formula, space group, system, observed, method, remark, result
AuInSnSe3, Cmcm, -, -, r2SCAN+rVV10, -, vibrational entropy at 50 K 54.6 J/(mol K); vibrational entropy at 100 K 121.2 J/(mol K); vibrational entropy at 200 K 211.2 J/(mol K); vibrational entropy at 298 K 268.2 J/(mol K); vibrational entropy at 600 K 371.4 J/(mol K); vibrational entropy at 1000 K 447.6 J/(mol K)
Al₄Co₅Ta, No. 123, at 12 GPa, -, PBEsol+DMFT, -, electronic specific heat coefficient 9.68 mJ/(mol K²)
Al₃O₃N, No. 176, -, -, "r2SCAN, quasi-harmonic to first order, at constant pressure, with the electrons' part, if any", -, heat capacity at constant pressure at 300 K (r2SCAN) 110.6 J/(mol K)
Ti₂GeSi₂, No. 71, on the lattice of Ti2PtSi2, -, PBEsol+DMFT, -, electronic specific heat coefficient 9.850 mJ/(mol K²)
Ni₃CuAuZr, No. 160, -, -, PBEsol+DMFT, -, electronic specific heat coefficient 6.306 mJ/(mol K²)
Sn₂ZrO₆, No. 60, -, -, "r2SCAN, quasi-harmonic to first order, at constant pressure, with the electrons' part, if any", -, heat capacity at constant pressure at 300 K (r2SCAN) 169.2 J/(mol K)
NiRhBa₂ (112̄0), No. 160, 4.2 Å film, -, PBEsol+DMFT, -, electronic specific heat coefficient 28.536 mJ/(mol K²)
Al₃Si, No. 221, -, -, r²SCAN, -, energy above the ground-state hull 155 meV atom⁻¹; cohesive energy 3.71 eV per atom; density of states at the Fermi energy 0.36 per eV per atom; γ_bare 3.44 mJ/(mol K²); ρ_calc 2.95 g/cm^3
SnV₂, No. 139, +1.5% biaxial strain in the (001) plane, -, PBEsol+DMFT, -, electronic specific heat coefficient 7.191 mJ/(mol K²)
Ti2NbGa2, P4/mbm, -, -, r²SCAN, -, energy above the ground-state hull 60 meV atom⁻¹; cohesive energy 4.73 eV per atom; density of states at the Fermi energy 0.92 per eV per atom; γ_bare 10.85 mJ/(mol K²); ρ_calc 6.67 g/cm^3
Mo₂Ti₃Ge₃, No. 193, -, -, "r2SCAN, harmonic, at constant volume", -, harmonic phonon specific heat Cph at 298 K using the r2SCAN functional 183.2 J/(mol K)
MoWBa₂O₈, No. 82, -, -, r²SCAN, -, heat capacity Cv at 50 K 68 J/(mol K); heat capacity Cv at 100 K 133 J/(mol K); heat capacity Cv at 200 K 198 J/(mol K); heat capacity Cv at 298 K 232 J/(mol K); heat capacity Cv at 600 K 275 J/(mol K); heat capacity Cv at 1000 K 289 J/(mol K)
Nb₂Se, No. 12, -, -, r²SCAN, -, energy above the ground-state hull 0.0 meV atom⁻¹; cohesive energy 5.75 eV per atom; density of states at the Fermi energy 0.53 per eV per atom; γ_bare 3.72 mJ/(mol K²); ρ_calc 7.81 g/cm^3
a-Si₀.₇₉C₀.₁N₀.₁₁ (2.364 g/cm3), -, -, -, r2SCAN+rVV10, a learned potential made the glass, S_vib(300 K) 2.07 k_B per atom; zero-point vibrational energy (ZPVE) 73.1 meV atom⁻¹
"a-Ga₂O₃-SiO₂-WO₃-ZnO (23.8 mol% WO₃, 23.8 mol% ZnO and 19 mol% Ga₂O₃, balance SiO₂)", -, -, -, r2SCAN+rVV10, a learned potential made the glass, S_vib(300 K) 2.33 k_B per atom; zero-point vibrational energy (ZPVE) 80.4 meV atom⁻¹
Pd₅Ga₃ in which platinum replaces 6 of 20 palladium atoms, -, -, -, r²SCAN, -, ΔV/V on formation from the elements -11.6 %; ΔHf -0.649 eV/atom; energy above competing phases 0.0038 eV/atom
Co₃Mn₂Si, No. 164, -, -, "r2SCAN, harmonic", -, "upper-to-lower edge frequency ratio of the lowest phonon band gap (r2SCAN, 1 if no gap) 1; ZPVE (r²SCAN) 47.2 meV atom⁻¹; vibrational entropy S_vib at 298 K (r2SCAN) 134.4 J/(mol K)"
cubic zinc peroxide (ZnO2), -, -, "density = 5.5 g/cm³ (298 K); ZnO2 (Pa-3): bulk modulus = 174 GPa (nanostructure, compression to 36 GPa at room temperature)", r²SCAN, -, equilibrium volume at 300 K 9.76 Å^3/atom; crystal density (300 K) 5.52 g/cm^3; static bulk modulus 164 GPa; bulk modulus K at T = 0 K 159 GPa; bulk modulus K at T = 300 K 156 GPa; Cp(300 K) 58.5 J/(mol K)
Ti2Fe21B6, Fm-3m, -, -, r²SCAN, -, energy above the ground-state hull 75 meV atom⁻¹; cohesive energy 5.19 eV per atom; density of states at the Fermi energy 0.63 per eV per atom; γ_bare 42.9 mJ/(mol K²); ρ_calc 7.20 g/cm^3
Sr3Y(BO3)3, R-3, -, -, r²SCAN, -, heat capacity Cv at 50 K 59 J/(mol K); heat capacity Cv at 100 K 141 J/(mol K); heat capacity Cv at 200 K 226 J/(mol K); heat capacity Cv at 298 K 274 J/(mol K); heat capacity Cv at 600 K 346 J/(mol K); heat capacity Cv at 1000 K 376 J/(mol K)
a-Mo₅₇N₂₄Zn₁₉, -, -, -, r²SCAN, a learned potential made the glass, S_vib(300 K) 3.26 k_B per atom; zero-point vibrational energy (ZPVE) 47.8 meV atom⁻¹
CaSr₂Si₆, No. 191, -, -, r²SCAN, -, energy above the ground-state hull 84 meV atom⁻¹; cohesive energy 4.08 eV per atom; density of states at the Fermi energy 0.55 per eV per atom; γ_bare 11.61 mJ/(mol K²); ρ_calc 3.23 g/cm^3
Ru₂YSiC, No. 63, -, -, "a learned potential, harmonic, on a structure that the potential relaxed and DFT didn't", -, MLIP ratio of the top to the bottom of the first phonon gap (1 if gapless) 1.06; zero-point energy from a machine-learned potential 53.2 meV atom⁻¹; harmonic lattice entropy at 298 K from ML force field phonons 120.0 J/(mol K)
barium monoxide (BaO), No. 194, started as wurtzite, BaO (Fm-3m): standard entropy = 70.42 J/(mol K) (298 K), PBEsol, -, entropy (298.15 K) 69.40 J/(mol K)